According to DFT-r2SCAN, Ga₄N₃As [P3m1] (+3% strain along the [11̄00] axis, no transverse cell relaxation) has a density of states within about 0.2 eV of the Fermi level of 0.074 states/eV per atom, an energy relative to the unstrained cell of 8.427 meV/atom and a uniaxial stress, positive in tension of 6.562 GPa.

According to r²SCAN+U, CaFe2O(BO3)2 [R32] (remark: without LO-TO splitting) has a highest zone-center phonon of 1243 cm-1.

Experimentally, unstrained Si (Ia-3) has a volume of 18.26 Å³/atom (diffraction). At the PET-OMat-S (machine-learned potential) level, Si [Ia-3] (-1% biaxial strain in the (001) plane) shows a volume of 18.2 Å³/atom.

At the DFT-PBEsol level, Li₂SOH₂ [Pmn2₁] shows a volume of 10.7 Å³/atom.

At the DFT-r2SCAN level, YGaSi [I4₁md] shows a states at the Fermi level of 0.15 per eV per atom.

At the r²SCAN-L level, cubic antiperovskite Ca₃GeO (P = 3 GPa) shows an onset of strong absorption (10 per μm) of 1.042 eV, a reflectance at 589 nm of 34.69 %, a refractive index at 589 nm of 3.271, an extinction coefficient at 589 nm of 1.339, a refractive index at 193 nm of 1.131 and an extinction coefficient at 193 nm of 1.406.

At the r²SCAN+rVV10 level, BiOS [P1̄] shows a formation energy of -0.98 eV/atom.

According to r²SCAN+U, Ag3CrBr2Cl6 [C2/m] has a nearest neighbours (Cr–Cl) of 2.33 Å, a nearest neighbours (Ag–Cl) of 2.59 Å and a nearest neighbours (Ag–Br) of 2.64 Å.